DFT results

formula, space group, case, lab value, theory, remark, result
Ag4Mg2La, #139, -, -, DFT (r2SCAN), -, shortest Ag–Ag distance 2.78 Å; shortest Mg–Mg distance 2.83 Å; distance between the nearest lanthanum and silver atoms 3.11 Å
amorphous Nb28.57O71.43 (at.%), -, "Ag incorporated on the Nb site, mean over sites", -, hybrid DFT (HSE06), this method failed its lab check; a learned potential made the glass, transition level (-3/-4) above Ev 2.24 eV; transition level (-3/-4) below Ec 2.07 eV; transition level (0/-2) above Ev 1.93 eV; transition level (0/-2) below Ec 2.38 eV; transition level (-1/-3) above Ev 2.07 eV; transition level (-1/-3) below Ec 2.24 eV
TaTl3SeS3, #160, -, -, hybrid DFT (HSE06), -, calculated band-gap energy 2.85 eV
TcKCsI6, #149, -, -, r2SCAN+rVV10, -, formation enthalpy -0.82 eV per atom
MgCaP2Se6, #146, conduction-band electrons, -, r2SCAN with spin–orbit coupling, -, peak thermoelectric power factor per relaxation time at 300 K 17 ×10¹⁰ W/(m K² s); peak thermoelectric power factor per relaxation time at 600 K 31 ×10¹⁰ W/(m K² s); peak thermoelectric power factor per relaxation time at 900 K 42 ×10¹⁰ W/(m K² s)
CdCuTl2Br5, #36, -, -, r2SCAN+rVV10, -, formation energy relative to the convex hull 20 meV per atom; cohesive energy Ec 2.80 eV per atom; ρ_calc 6.28 g/cm3; ΔHf (incl. SOC) -0.808 eV per atom
cadmium oxide, #225, -, volume = 12.94 Å³/atom (diffraction), BEEF-vdW, -, volume 13.8 Å3/atom
Al7AuCa2, #99, -, -, DFT (r2SCAN), -, volume-specific absorption cross-section σ_abs/V of a small sphere in H₂O (400–700 nm) 9.9 μm²/μm³; volume-specific absorption cross-section σ_abs/V of a small sphere in H₂O (700–1350 nm) 4.6 μm²/μm³
VHf3Se8, #166, -, -, r2SCAN+rVV10, -, magnitude of the V spin magnetic moment with spin-orbit coupling 1.43 μB; total spin magnetic moment with spin-orbit coupling 1.19 μB per formula unit
silver fluoride, #194, -, "AgF (Fm-3m): smallest direct gap = 4.63 eV (single crystal, direct transition at zone centre)", hybrid DFT (HSE06), -, calculated direct gap Eg^dir 2.11 eV
RhCaRbCl6, #149, -, -, r2SCAN+rVV10, -, formation energy relative to the convex hull 57 meV per atom; cohesive energy Ec 3.69 eV per atom; ρ_calc 2.73 g/cm3
LaV2O9I, #57, Zr incorporated on the La sublattice, -, hybrid DFT (HSE06), -, donor level (+1/0) above Ev 2.86 eV; donor level (+1/0) below Ec 1.10 eV